First-principles data

Mo$_2$NbW (Fm-3m, no. 225) by PBEsol -> Voigt–Reuss–Hill shear modulus 119.1 GPa, aggregate Young's modulus Y (VRH) 311.1 GPa, c$_{11}$ 477.7 GPa, c$_{12}$ 162.0 GPa, c$_{44}$ 98.54 GPa, intraband plasma frequency ω$_p$ (isotropic average) 7.724 eV
YRbS$_2$ (R-3m, no. 166) by PBEsol -> Voigt–Reuss–Hill shear modulus 28.79 GPa, aggregate Young's modulus Y (VRH) 71.60 GPa, c$_{11}$ 90.15 GPa, c$_{12}$ 24.85 GPa, c$_{13}$ 26.37 GPa
GaBP$_2$ (R3m, no. 160), [0001]–[1-100] shear strain: +1.8% by PBEsol -> Voigt–Reuss–Hill shear modulus 80.50 GPa, aggregate Young's modulus Y (VRH) 194.7 GPa, strain energy E$_s$ 1.144 meV/atom, shear stress σ$_s$ 1.297 GPa, Poisson's ratio (Voigt–Reuss–Hill average) 0.210
B$_4$As$_3$N (P-43m, no. 215) by PET-OMAD-S (machine-learned potential) -> Voigt–Reuss–Hill shear modulus 135.5 GPa, aggregate Young's modulus Y (VRH) 322.3 GPa, highest phonon frequency at q = 0 for the cell used in the calculation 830.0 cm⁻¹, BN–BAs mixing energy (F-43m endmembers as reference) 427.3 meV/atom, Poisson's ratio (Voigt–Reuss–Hill average) 0.189, empirical Vickers hardness estimate 20.47 GPa
TiSiC$_2$ (R3m, no. 160), uniaxial [1-100] strain of +2% by PBEsol -> Voigt–Reuss–Hill shear modulus 67.46 GPa, aggregate Young's modulus Y (VRH) 180.1 GPa, strain energy E$_s$ 4.074 meV/atom, axial stress under uniaxial loading (tensile positive) 5.767 GPa, Poisson's ratio (Voigt–Reuss–Hill average) 0.335
antifluorite Li$_2$Te, at 1.5 GPa by PBEsol -> Voigt–Reuss–Hill shear modulus 19.87 GPa, aggregate Young's modulus Y (VRH) 49.64 GPa, c$_{11}$ 54.24 GPa, c$_{12}$ 22.33 GPa, c$_{44}$ 23.01 GPa
Cs$_2$HF (P4/mmm, no. 123) by LDA -> Voigt–Reuss–Hill shear modulus 10.26 GPa, aggregate Young's modulus Y (VRH) 26.58 GPa, highest phonon frequency at q = 0 for the cell used in the calculation 563.0 cm⁻¹, Poisson's ratio (Voigt–Reuss–Hill average) 0.295, longitudinal sound speed in the polycrystalline material 2.758 km s⁻¹, transverse sound velocity v$_t$ of the polycrystalline aggregate 1.487 km s⁻¹
K$_8$Te$_3$Se (Pm-3m, no. 221) by PET-OMAD-S (machine-learned potential) -> Voigt–Reuss–Hill shear modulus 7.32 GPa, aggregate Young's modulus Y (VRH) 18.86 GPa, highest phonon frequency at q = 0 for the cell used in the calculation 139.8 cm⁻¹, K$_2$Te–K$_2$Se mixing energy (Fm-3m endmembers as reference) 4.753 meV/atom, Poisson's ratio (Voigt–Reuss–Hill average) 0.288, longitudinal sound speed in the polycrystalline material 3.111 km s⁻¹
SnGeO4 (Cmmm) by PBE -> Voigt–Reuss–Hill shear modulus 98.89 GPa, aggregate Young's modulus Y (VRH) 252.4 GPa
fluorite-type SrCl$_2$ (Fm-3m, no. 225), at 1.5 GPa by PET-OMAD-S (machine-learned potential) -> Voigt–Reuss–Hill shear modulus 16.31 GPa, aggregate Young's modulus Y (VRH) 43.68 GPa, c$_{11}$ 82.04 GPa, c$_{12}$ 26.82 GPa, c$_{44}$ 11.30 GPa, Poisson's ratio (Voigt–Reuss–Hill average) 0.339; vs experiment: SrCl2 (Fm-3m) at ambient pressure: C11 = 70.2 GPa, C12 = 16.4 GPa; SrCl2 (fluorite, Fm-3m) at ambient pressure: shear modulus = 14.41 GPa (298 K, Hill average of single-crystal constants, Brillouin scattering elastic constants), C44 = 9.45 GPa (single crystal, 300 K, ultrasonic), Poisson's ratio = 0.328 (300 K, Hill average from single-crystal constants, resonance)
MoB$_2$ (P6$_3$/mmc, no. 194) by PET-OMAD-S (machine-learned potential) -> Voigt–Reuss–Hill shear modulus 200.4 GPa, aggregate Young's modulus Y (VRH) 482.6 GPa, c$_{11}$ 480.4 GPa, c$_{12}$ 161.9 GPa, c$_{13}$ 104.5 GPa, c$_{33}$ 777.3 GPa; vs experiment: MoB2 (phase not stated): Young's modulus = 569 GPa
Zn$_2$Al$_2$Ni$_3$Mn (P4mm, no. 99), (2,2) superlattice by MACE-MPA-0 (machine-learned potential) -> Voigt–Reuss–Hill shear modulus 53.82 GPa, aggregate Young's modulus Y (VRH) 142.7 GPa, highest phonon frequency at q = 0 for the cell used in the calculation 306.2 cm⁻¹, Poisson's ratio (Voigt–Reuss–Hill average) 0.326, longitudinal sound speed in the polycrystalline material 5.473 km s⁻¹, transverse sound velocity v$_t$ of the polycrystalline aggregate 2.783 km s⁻¹
HfSiC2 (P3m1) by PET-OMAD-S (machine-learned potential) -> Voigt–Reuss–Hill shear modulus 53.84 GPa, aggregate Young's modulus Y (VRH) 145.8 GPa, c$_{11}$ 272.6 GPa, c$_{12}$ 106.5 GPa, c$_{13}$ 124.5 GPa, c$_{33}$ 244.4 GPa
zinc-blende BP (F-43m) by PBEsol -> Voigt–Reuss–Hill shear modulus 163.5 GPa, aggregate Young's modulus Y (VRH) 371.0 GPa, c$_{11}$ 346.0 GPa, c$_{12}$ 80.81 GPa, c$_{44}$ 188.1 GPa, Poisson's ratio (Voigt–Reuss–Hill average) 0.135; vs experiment: shear modulus = 136 GPa, Young's modulus = 324 GPa, C11 = 354 GPa (single crystal, picosecond interferometry at room temperature), C12 = 83 GPa (single crystal, picosecond interferometry at room temperature), C44 = 160 GPa (293 K), Poisson's ratio = 0.19
CdZnSSe (P3m1) by PET-OMAD-S (machine-learned potential) -> Voigt–Reuss–Hill shear modulus 21.41 GPa, aggregate Young's modulus Y (VRH) 57.33 GPa, c$_{11}$ 84.32 GPa, c$_{12}$ 45.12 GPa, c$_{13}$ 41.13 GPa, c$_{33}$ 113.6 GPa
CsCl-type AlRh by PBEsol -> Voigt–Reuss–Hill shear modulus 104.5 GPa, aggregate Young's modulus Y (VRH) 269.4 GPa, c$_{11}$ 328.8 GPa, c$_{12}$ 154.6 GPa, c$_{44}$ 118.0 GPa, highest phonon frequency at q = 0 for the cell used in the calculation 341.0 cm⁻¹